Q: What does PBE give for intermetallic ReIr3 (Pm-3m, cubic)?
A: The mean atomic volume is 15 Å³/atom.

Q: What does PBEsol give for WMoSe2Te2 (P-6m2, hexagonal)?
A: The theoretical E_g^dir is 0.584 eV.

Q: What does r2SCAN give for Zr5FeSb3 (P63/mcm)?
A: The density is 7.76 g/cm3, the cohesive energy is 5.22 eV per atom and the DOS at E_F is 0.56 per eV per atom.

Task: estimate the r2SCAN result for thorium protactinium nitride (ThPaN2) (R-3m, rhombohedral).
Answer: density 12.66 g/cm3, E_compound − E_competing phases -4 meV atom⁻¹, cohesive energy 7.24 eV per atom and DOS at E_F 0.53 per eV per atom

Q: What does an independent-particle absorption spectrum (r2SCAN+rVV10, shifted to G0W0's gap) give for InHfCl4F (C2/m, monoclinic)?
A: The Abbe number (ν_d) is 32.8, the spread of the absorption onset energy E_onset between polarisations is 0.32 eV, the α(230 nm) is 8.69 per μm, the optical birefringence at 230 nm is 0.398, the refractive index n (λ = 230 nm) is 2.43 and the theoretical optical absorption edge minus bandgap is 0.44 eV.

Q: What does PBEsol give for indium pyrosilicate (In2Si2O7) (C2/m, monoclinic)?
A: The mean atomic volume is 12 Å³/atom.
As measured, it has a volume of 11.89 Å³/atom (300 K, diffraction).

Q: What does PBEsol+D3 give for ordered In0.25Ga0.75Sb (P-43m, cubic)?
A: The theoretical energy band gap is 0.0 eV.
When In0.25Ga0.75Sb (alloy, F-43m) is measured, the band gap is 0.5 eV (polycrystal, 300 K, electrical and optical).

Task: estimate the r2SCAN result for lanthanum rhodium aluminum silicide (LaRhAl4Si2) (P4/mmm, tetragonal).
Answer: mean atomic volume 18 Å³/atom

Q: What does r2SCAN+U give for dicalcium ferrite (Ca2Fe2O5) (P4/mmm, tetragonal)?
A: The maximum atomic magnetic moment μ_max is 3.71 μB, the μ_0M_s is 0.00 T and the FM stabilisation energy against the most favourable competing order is -341 meV per magnetic atom.
When Ca2Fe2O5 (Pnma) is measured, the ordered moment is 4.5 μB (for Fe, 4.2 K).

Q: What does r2SCAN+rVV10 give for Al2GeS4 (I4)?
A: The density is 2.80 g/cm3, the E_compound − E_competing phases is 108 meV atom⁻¹ and the cohesive energy is 4.29 eV per atom.

Q: What does PBEsol give for rock-salt potassium iodide?
A: The ε(0) is 5.
When it is measured, the static permittivity is 4.94 (NaCl structure).

Q: What does r2SCAN give for lanthanum lithium germanide (LaLiGe) (P63mc, hexagonal) (remark: doubtful)?
A: The density of electronic states g(E) within roughly 0.2 eV on either side of the Fermi level is 0.077 states/eV per atom.

Task: estimate the LDA result for antifluorite disodium sulfide (Fm-3m, cubic) ((001) plane strained biaxially by -2%).
Answer: strain energy per atom 3.919 meV atom⁻¹ and average in-plane stress (tensile positive) -1.450 GPa

Q: What does HSE06, on the structure from r2SCAN give for CdCN2 (R-3m)?
A: The optical dielectric constant ε_∞ calculated with HSE06 is 3.99.

Q: What does r2SCAN give for dimagnesium silicate (Mg2SiO4) (P-3m1, trigonal) (+2% strain applied along the [0001] axis)?
A: The theoretical E_g^dir is 5.494 eV.
In the lab, unstrained Mg2SiO4 (forsterite, olivine, Pnma) shows a band gap of 8.8 eV (approximate).

Q: What does r2SCAN+rVV10 give for LiAgTe (F-43m)?
A: The theoretical smallest direct gap is 1.20 eV.